compound & space group & system & observed & method & result \\
\hline
gamma TiAl & - & - & - & EAM (force field) & frequency of the lowest Γ-point optical mode (negative values denote imaginary frequencies) 161.1 cm⁻¹ \\
pyrite-type MgSe$_2$ & - & - & - & r2SCAN & Fröhlich α$_e$ 0.93; electron Fröhlich polaron binding energy E$_{pol}$ 33.9 meV; Fröhlich hole–LO-phonon coupling constant α 1.16; large-polaron binding energy E$_p$ (holes) 42.4 meV; mode-averaged longitudinal polar-optical phonon energy 36 meV; high-frequency relative permittivity used in polaron modelling 6.44 \\
Li$_4$Sr$_3$Ge$_4$ & Immm & - & - & r2SCAN+rVV10 & heat of formation -0.50 eV per atom \\
Ba2HgCdTe4 & I-42m & - & - & r2SCAN & ρ$_{calc}$ 6.72 g/cm^3; formation energy with respect to competing phases 53 meV atom⁻¹; cohesive energy per atom 3.04 eV per atom \\
CdIn$_2$SiP$_4$ & I$\bar{4}$2m & - & - & r2SCAN & calculated smallest valence-to-conduction band separation at the same k-point 1.70 eV \\
Be$_3$WN$_4$ & P6$_3$mc & - & - & r2SCAN & atomic volume 8.9 Å³/atom \\
K2V(BO3)2 & R-3m & - & - & HSE06 & calculated bandgap energy 2.81 eV \\
zincblende InP & F$\bar{4}$3m & - & volume = 25.03 Å³/atom (diffraction) & PBEsol & atomic volume 25.4 Å³/atom \\
TlC2O2 & C2/m & - & - & r2SCAN, of the electrons alone, at long wavelengths & optical birefringence 0.529; n 2.078 \\
HfFe$_8$Al$_4$ & I4/mmm & - & - & r2SCAN & atomic volume 13.4 Å³/atom \\
CsVI$_3$ & P6$_3$/mmc & - & - & r2SCAN & heat of formation -1.27 eV per atom \\
Gd$_2$Ni$_2$Al & Immm & - & - & r2SCAN & ρ$_{calc}$ 8.00 g/cm^3; formation energy with respect to competing phases -11 meV atom⁻¹; cohesive energy per atom 4.65 eV per atom; N(E$_F$) 0.77 per eV per atom \\
SiGeN$_2$O & P2$_1$ & - & - & PBEsol & low-frequency dielectric constant 6.8 \\
K$_2$AuBi & P$\bar{3}$m1 & - & - & HSE06 & calculated bandgap energy 0.00 eV \\
LuSF & P4/nmm & - & LuSF (hexagonal β, P63/mmc): density = 6.73 g/cm³ (X-ray density) & PBE & ρ$_{calc}$ 7.99 g/cm^3; formation energy with respect to competing phases 49 meV atom⁻¹; cohesive energy per atom 5.66 eV per atom \\
ScIn$_3$ (111) surface & I4/mmm & - & - & r2SCAN+rVV10 & surface energy 1.05 J/m^2 \\
Pd2PtIn & I4/mmm & - & - & r2SCAN & ρ$_{calc}$ 13.52 g/cm^3; cohesive energy per atom 4.54 eV per atom; N(E$_F$) 0.293 per eV per atom \\
K$_2$LiFeCl$_6$ & Fm$\bar{3}$m & - & - & r2SCAN+U & magnetization M 0.00 μB per atom \\
Rb$_2$HgO$_2$ & I4/mmm & fixed Cs$_2$HgO$_2$ cell & - & LDA & calculated smallest direct gap 1.939 eV \\
Pb$_2$SnBr$_6$ & C2/m & - & - & r2SCAN+rVV10, from the elastic constants & v$_L$ (polycrystal) 2.41 km/s; shear-wave speed in the polycrystal 1.22 km/s; Debye temperature (T$_D$) derived from the elastic tensor 127 K \\
BiNbO$_4$ & Cc & - & BiNbO4 (phase not stated): density = 7.297 g/cm³ (from XRD lattice parameters) & PBE & ρ$_{calc}$ 6.93 g/cm^3; formation energy with respect to competing phases 13 meV atom⁻¹; cohesive energy per atom 5.77 eV per atom \\
ordered Ga$_{0.5}$Al$_{0.5}$N & P3m1 & (0001)-plane biaxial strain: +2.4%, cell clamped out of plane & - & PBEsol & calculated bandgap energy 2.47 eV \\
LiVH$_3$ & R$\bar{3}$c & - & - & r2SCAN & maximum atomic magnetic moment μ$_{max}$ 1.72 μB; spontaneous magnetization 0.00 T; energetic preference for ferromagnetism over the lowest-lying alternative ordering -251 meV per magnetic atom \\
Mg$_3$S$_2$ & R32 & - & - & PBEsol & atomic volume 20.6 Å³/atom \\
KGdO2 & R-3m & - & - & r2SCAN+rVV10 & maximum atomic magnetic moment μ$_{max}$ 6.86 μB; spontaneous magnetization 0.00 T; energetic preference for ferromagnetism over the lowest-lying alternative ordering -4 meV per magnetic atom \\
LaB2C2 & P4/mbm & - & volume = 11.55 Å³/atom (diffraction) & r2SCAN & atomic volume 11.6 Å³/atom \\
LaTbC4 & C2/m & - & - & r2SCAN & heat of formation -0.34 eV per atom \\
Hf$_2$Zr$_2$Ag$_5$ & I4/mmm & spin-unpolarized & - & r2SCAN & modulus of rigidity (G) 43 GPa; modulus of elasticity in tension 113 GPa \\
gamma-MgAgSb & - & - & MgAgSb (I-4c2): Young's modulus = 55 GPa (polycrystal, nanostructure, indentation) & PET-OMAD-S (machine-learned potential) & shear modulus (VRH average) 15.25 GPa; aggregate Young's modulus Y (VRH) 42.26 GPa; C11 69.18 GPa; C12 58.21 GPa; C44 29.32 GPa; Poisson's ratio (Hill) 0.386 \\
ordered Mg$_{0.5}$Zn$_{0.5}$Se & P6$_3$mc & - & - & PET-OMAD-S (machine-learned potential) & shear modulus (VRH average) 18.22 GPa; aggregate Young's modulus Y (VRH) 49.04 GPa; C11 79.26 GPa; C12 43.09 GPa; C13 34.74 GPa; C33 92.76 GPa \\
CaLaH4F & R3m & - & - & r2SCAN & heat of formation -1.33 eV per atom \\
LiPdAl$_2$ & Fm$\bar{3}$m & - & - & PBE & K$_0$ 105 GPa \\